First-principles data

| compound | space group | system | functional | remark | result | experimental value |
|---|---|---|---|---|---|---|
| tetragonal CaC2 | - | under 20 GPa pressure | PET-OMAD-S+D3(BJ) (machine-learned potential) | - | volume per atom 12.1 Å^3/atom | CaC2 (P-1) at ambient pressure: volume 16.32 Å³/atom (diffraction) |
| EuAuSi | P63/mmc, hexagonal | - | r²SCAN | - | bulk modulus B_0 73 GPa | - |
| Mg3Cu2Sn3 | Imm2, orthorhombic | - | r²SCAN | - | density 5.35 g cm⁻³; energy relative to the most stable decomposition products 80 meV per atom; atomization energy per atom 2.95 eV/atom; total DOS at the Fermi energy 0.40 per eV per atom | - |
| HfZrBr2Cl6 | P1 | - | r²SCAN | doubtful: it includes the strain energy of another functional's geometry | HfZrCl8–HfZrBr8 mixing energy (P2 endmembers as reference) 1.032 meV per atom | - |
| PaTc2Si | Fm-3m, cubic | - | PET-OMat, Reuss's bound at 300 K (on a structure that the potential relaxed and DFT didn't) | - | Reuss-averaged bulk modulus B_R at room temperature (ML potential) 180 GPa | - |
| NaMgPO4 | P21 | - | r2SCAN+rVV10 | - | static k value 7.9 | - |
| W3Si4N9 | P3m1, trigonal | - | GGA-PBE | - | volume per atom 11.5 Å^3/atom | - |
| Pa2Ir3Al9 | Cmcm, orthorhombic | - | GGA-PBEsol | - | density 9.20 g cm⁻³; total DOS at the Fermi energy 0.89 per eV per atom | - |
| Mg2MnCu3 | R3m | - | r²SCAN | - | density 5.46 g cm⁻³; atomization energy per atom 3.05 eV/atom; total DOS at the Fermi energy 0.339 per eV per atom | - |
| RhAsS | Pca21, orthorhombic | - | r²SCAN | - | total magnetic moment per atom 0.00 Bohr magnetons per atom | - |
| Ga3AlAs4 | R3m, rhombohedral | (11-20)-oriented surface, 4.0 Å slab | LDA | - | computed direct gap E_g,dir 1.804 eV | Ga0.75Al0.25As (alloy, F-43m): band gap 1.81 eV (film, 300 K, direct, reflectivity) |
| SrPd2Cu2Si4 | P42mc, tetragonal | - | r²SCAN | - | computed bandgap 0.00 eV | - |